Rb2H2Se (space group C2/c) was studied in LDA, where its shear modulus (Hill average) equals 5.91 GPa, its Young's modulus (Hill average) equals 16.11 GPa, its Poisson's ratio (Hill average) equals 0.364, its longitudinal speed of sound in a polycrystal equals 2.777 km/s and its transverse speed of sound in a polycrystal equals 1.286 km/s. AsBa4Br2Rh (space group P2/m) was studied in PET-MAD-S 1.6 (machine-learned potential), where its shear modulus (Hill average) equals 15.40 GPa, its Young's modulus (Hill average) equals 39.12 GPa, its Poisson's ratio (Hill average) equals 0.270, its longitudinal speed of sound in a polycrystal equals 3.122 km/s, its transverse speed of sound in a polycrystal equals 1.751 km/s and its elastic Debye temperature equals 174.7 K. Within PET-OMat-S (machine-learned potential), Zr2Al2Si2C5 (space group R-3m) is found to have a shear modulus (Hill average) of 123.3 GPa, a Young's modulus (Hill average) of 302.6 GPa, an elastic constant C11 of 359.7 GPa, an elastic constant C12 of 128.9 GPa, an elastic constant C13 of 104.6 GPa and an elastic constant C33 of 285.0 GPa. Cd$_2$BaCs$_2$S$_4$ (space group C2/m, monoclinic) was studied in PET-OMAD-S (machine-learned potential), where its shear modulus (Hill average) equals 12.14 GPa, its Young's modulus (Hill average) equals 30.57 GPa, its Poisson's ratio (Hill average) equals 0.259, its longitudinal speed of sound in a polycrystal equals 2.881 km/s, its transverse speed of sound in a polycrystal equals 1.643 km/s and its elastic Debye temperature equals 173.0 K. CaSr$_3$BaO$_5$ (space group Cm, monoclinic) was studied in PBEsol, where its shear modulus (Hill average) equals 54.13 GPa, its Young's modulus (Hill average) equals 135.4 GPa, its highest zone-centre vibration of the computed cell equals 425.5 cm⁻¹, its energy of mixing from BaSr4O5 and BaCa4O5 in the C2/m structure equals 10.69 meV/atom, its Poisson's ratio (Hill average) equals 0.251 and its longitudinal speed of sound in a polycrystal equals 5.644 km/s. Within PET-OMAD-S (machine-learned potential), BeZn2CdSeTe3 (space group Cm) is found to have a shear modulus (Hill average) of 22.25 GPa, a Young's modulus (Hill average) of 58.16 GPa, a highest zone-centre vibration of the computed cell of 440.3 cm⁻¹, an energy of mixing from BeZn3SeTe3 and BeCd3SeTe3 in the Cm structure of 9.992 meV/atom, a Poisson's ratio (Hill average) of 0.307 and a longitudinal speed of sound in a polycrystal of 3.775 km/s. Cu$_5$Au$_4$Ni (space group P4/mmm, tetragonal) was studied in PET-OMat-S (machine-learned potential), where its shear modulus (Hill average) equals 31.10 GPa, its Young's modulus (Hill average) equals 87.06 GPa, its elastic constant C11 equals 170.2 GPa, its elastic constant C12 equals 127.4 GPa, its elastic constant C13 equals 140.1 GPa and its elastic constant C33 equals 150.7 GPa. Within PET-MAD-S 1.6 (machine-learned potential), Mo3W3Ge2 (space group R-3) (2 + 2 superlattice) is found to have a shear modulus (Hill average) of 123.6 GPa, a Young's modulus (Hill average) of 311.8 GPa, a Poisson's ratio (Hill average) of 0.262, a longitudinal speed of sound in a polycrystal of 5.329 km/s, a transverse speed of sound in a polycrystal of 3.027 km/s and an elastic Debye temperature of 404.8 K. MnNi5Cu6 (space group Immm) was studied in r2SCAN (remark: doubtful), where its shear modulus (Hill average) equals 65.26 GPa, its Young's modulus (Hill average) equals 174.5 GPa, its Poisson's ratio (Hill average) equals 0.337, its longitudinal speed of sound in a polycrystal equals 5.428 km/s, its transverse speed of sound in a polycrystal equals 2.691 km/s and its elastic Debye temperature equals 401.9 K. InCu$_3$AuAg (space group P-3m1, trigonal) (P-3m1 configuration, 100% heteroatomic pairs) was studied in PET-OMat-S (machine-learned potential), where its shear modulus (Hill average) equals 19.13 GPa, its Young's modulus (Hill average) equals 54.28 GPa, its highest zone-centre vibration of the computed cell equals 174.4 cm⁻¹, its energy relative to the P3m1 order equals 0.888 meV/atom, its Poisson's ratio (Hill average) equals 0.419 and its longitudinal speed of sound in a polycrystal equals 3.533 km/s. AgPtMn$_2$ (space group F222, orthorhombic) was studied in SevenNet-l3i5 (machine-learned potential), where its shear modulus (Hill average) equals 39.11 GPa, its Young's modulus (Hill average) equals 107.0 GPa, its Poisson's ratio (Hill average) equals 0.367, its longitudinal speed of sound in a polycrystal equals 4.072 km/s, its transverse speed of sound in a polycrystal equals 1.866 km/s and its elastic Debye temperature equals 252.4 K. Rh$_5$CoMoGe (space group Pmmm, orthorhombic) was studied in PET-OMat-S (machine-learned potential), where its shear modulus (Hill average) equals 108.7 GPa, its Young's modulus (Hill average) equals 279.6 GPa, its Poisson's ratio (Hill average) equals 0.287, its longitudinal speed of sound in a polycrystal equals 5.706 km/s, its transverse speed of sound in a polycrystal equals 3.121 km/s and its elastic Debye temperature equals 431.9 K. CuScSrTe$_3$ (space group Cmcm, orthorhombic) was studied in PBEsol, where its shear modulus (Hill average) equals 21.71 GPa, its Young's modulus (Hill average) equals 56.21 GPa, its Poisson's ratio (Hill average) equals 0.294, its longitudinal speed of sound in a polycrystal equals 3.522 km/s, its transverse speed of sound in a polycrystal equals 1.900 km/s and its elastic Debye temperature equals 211.4 K. Ba$_4$TeSeH$_4$ (space group Cmmm, orthorhombic) was studied in PBEsol, where its shear modulus (Hill average) equals 17.35 GPa, its Young's modulus (Hill average) equals 44.74 GPa, its highest zone-centre vibration of the computed cell equals 869.3 cm⁻¹, its energy of mixing from Ba2TeH2 and Ba2SeH2 in the I4/mmm structure equals 10.98 meV/atom, its Poisson's ratio (Hill average) equals 0.289 and its longitudinal speed of sound in a polycrystal equals 3.370 km/s. MnNi$_3$La$_2$Si$_4$ (space group P-4m2, tetragonal) was studied in PET-OMat-S (machine-learned potential), where its shear modulus (Hill average) equals 58.35 GPa, its Young's modulus (Hill average) equals 145.9 GPa, its elastic constant C11 equals 171.5 GPa, its elastic constant C12 equals 47.98 GPa, its elastic constant C13 equals 73.95 GPa and its elastic constant C33 equals 143.0 GPa. Ti2SiMoC4 (space group C2/m) was studied in PET-OMat-S (machine-learned potential), where its shear modulus (Hill average) equals 153.6 GPa, its Young's modulus (Hill average) equals 385.6 GPa, its Poisson's ratio (Hill average) equals 0.255, its longitudinal speed of sound in a polycrystal equals 9.113 km/s, its transverse speed of sound in a polycrystal equals 5.226 km/s and its elastic Debye temperature equals 805.4 K. AlInN$_2$ (space group Pmm2, orthorhombic) was studied in PET-OMAD-S (machine-learned potential), where its shear modulus (Hill average) equals 71.73 GPa, its Young's modulus (Hill average) equals 187.5 GPa, its Poisson's ratio (Hill average) equals 0.307, its Vickers hardness (empirical estimate) equals 10.83 GPa, its longitudinal speed of sound in a polycrystal equals 6.844 km/s and its transverse speed of sound in a polycrystal equals 3.609 km/s. Within PET-MAD-S 1.6 (machine-learned potential), Ir$_5$W (space group Amm2, orthorhombic) is found to have a shear modulus (Hill average) of 154.1 GPa, a Young's modulus (Hill average) of 389.3 GPa, a Poisson's ratio (Hill average) of 0.263, a longitudinal speed of sound in a polycrystal of 4.692 km/s, a transverse speed of sound in a polycrystal of 2.660 km/s and an elastic Debye temperature of 360.7 K. Within r2SCAN, rhombohedral AlLaO$_3$ (space group R-3c, rhombohedral) (remark: doubtful: the cell is unstable against strain in DFT) is found to have a shear modulus (Hill average) of 85.56 GPa, a Young's modulus (Hill average) of 225.0 GPa, an elastic constant C11 of 332.9 GPa, an elastic constant C12 of 171.6 GPa, an elastic constant C13 of 95.60 GPa and an elastic constant C33 of 430.3 GPa. When it is measured, the C11 is 337 GPa (Brillouin scattering and ultrasound), the C12 is 151 GPa (Brillouin scattering and ultrasound), the C13 is 93 GPa (Brillouin scattering and ultrasound) and the C33 is 411 GPa (Brillouin scattering and ultrasound). Within PET-MAD-S 1.6 (machine-learned potential), the rubidium potassium iodide Rb<sub>2</sub>KI<sub>3</sub> (space group P-3m1) is found to have a shear modulus (Hill average) of 6.44 GPa, a Young's modulus (Hill average) of 16.08 GPa, an elastic constant C11 of 18.69 GPa, an elastic constant C12 of 4.92 GPa, an elastic constant C13 of 8.20 GPa and an elastic constant C33 of 16.06 GPa. Within AM05, Al$_2$MgSe$_4$ spinel is found to have a shear modulus (Hill average) of 27.98 GPa, a Young's modulus (Hill average) of 73.54 GPa, an elastic constant C11 of 84.81 GPa, an elastic constant C12 of 56.57 GPa and an elastic constant C44 of 44.11 GPa. Hf2Zr3NbN6 (space group P-6m2) was studied in PET-OMAD-S (machine-learned potential), where its shear modulus (Hill average) equals 143.6 GPa, its Young's modulus (Hill average) equals 360.6 GPa, its elastic constant C11 equals 446.0 GPa, its elastic constant C12 equals 154.1 GPa, its elastic constant C13 equals 136.3 GPa and its elastic constant C33 equals 462.4 GPa. Within PET-MAD-S 1.6 (machine-learned potential), V2GeSi3 (space group Amm2) is found to have a shear modulus (Hill average) of 135.1 GPa, a Young's modulus (Hill average) of 319.4 GPa, a Poisson's ratio (Hill average) of 0.182, a longitudinal speed of sound in a polycrystal of 7.893 km/s, a transverse speed of sound in a polycrystal of 4.923 km/s and an elastic Debye temperature of 689.6 K. Within PET-MAD-S 1.6 (machine-learned potential), ZnSn$_2$MgTe$_4$ (space group P2/m, monoclinic) is found to have a shear modulus (Hill average) of 22.76 GPa, a Young's modulus (Hill average) of 58.23 GPa, a Poisson's ratio (Hill average) of 0.280, a longitudinal speed of sound in a polycrystal of 3.493 km/s, a transverse speed of sound in a polycrystal of 1.932 km/s and an elastic Debye temperature of 209.8 K. Within PBEsol, Sr3V2O6 (space group I4/mmm) (remark: doubtful) is found to have a shear modulus (Hill average) of 78.54 GPa, a Young's modulus (Hill average) of 196.9 GPa, an elastic constant C11 of 279.6 GPa, an elastic constant C12 of 90.63 GPa, an elastic constant C13 of 71.72 GPa and an elastic constant C33 of 193.5 GPa. TaV3Ga2C2 (space group P3m1) was studied in MACE-MPA-0 (machine-learned potential), where its shear modulus (Hill average) equals 103.0 GPa, its Young's modulus (Hill average) equals 261.0 GPa, its elastic constant C11 equals 330.7 GPa, its elastic constant C12 equals 121.5 GPa, its elastic constant C13 equals 132.2 GPa and its elastic constant C33 equals 259.1 GPa. the magnesium lead tin telluride MgPbSn<sub>2</sub>Te<sub>4</sub> (space group P2/m) was studied in PBEsol, where its shear modulus (Hill average) equals 25.60 GPa, its Young's modulus (Hill average) equals 64.96 GPa, its Poisson's ratio (Hill average) equals 0.269, its longitudinal speed of sound in a polycrystal equals 3.487 km/s, its transverse speed of sound in a polycrystal equals 1.960 km/s and its elastic Debye temperature equals 207.8 K. Ge$_7$Si (space group P-43m, cubic) was studied in GFN1-xTB (tight binding), where its shear modulus (Hill average) equals 33.85 GPa, its Young's modulus (Hill average) equals 87.39 GPa, its elastic constant C11 equals 104.5 GPa, its elastic constant C12 equals 52.23 GPa and its elastic constant C44 equals 40.24 GPa. Within MACE-MPA-0 (machine-learned potential), PbTi$_8$Ge$_3$ (space group Imm2, orthorhombic) is found to have a shear modulus (Hill average) of 63.56 GPa, a Young's modulus (Hill average) of 167.0 GPa, a highest zone-centre vibration of the computed cell of 277.5 cm⁻¹, an energy of mixing from Ti2Ge and Ti2Pb in the P63/mmc structure of 13.62 meV/atom, a Poisson's ratio (Hill average) of 0.314 and a longitudinal speed of sound in a polycrystal of 5.894 km/s. Within HSE06, SnCuScMg (space group F-43m, cubic) is found to have a shear modulus (Hill average) of 30.47 GPa, a Young's modulus (Hill average) of 79.88 GPa, an elastic constant C11 of 94.96 GPa, an elastic constant C12 of 57.98 GPa, an elastic constant C44 of 42.59 GPa and a Poisson's ratio (Hill average) of 0.311. Within PET-OMat-S (machine-learned potential), Na2AgAuSe2 (space group P-6m2) is found to have a shear modulus (Hill average) of 11.44 GPa, a Young's modulus (Hill average) of 30.88 GPa, an elastic constant C11 of 88.13 GPa, an elastic constant C12 of 65.40 GPa, an elastic constant C13 of 11.56 GPa and an elastic constant C33 of 30.21 GPa. AgC2N3 (space group Cmcm) was studied in PET-MAD-S 1.6+D3(BJ) (machine-learned potential), where its shear modulus (Hill average) equals 9.53 GPa, its Young's modulus (Hill average) equals 25.17 GPa, its Poisson's ratio (Hill average) equals 0.321, its longitudinal speed of sound in a polycrystal equals 3.192 km/s, its transverse speed of sound in a polycrystal equals 1.640 km/s and its elastic Debye temperature equals 229.2 K.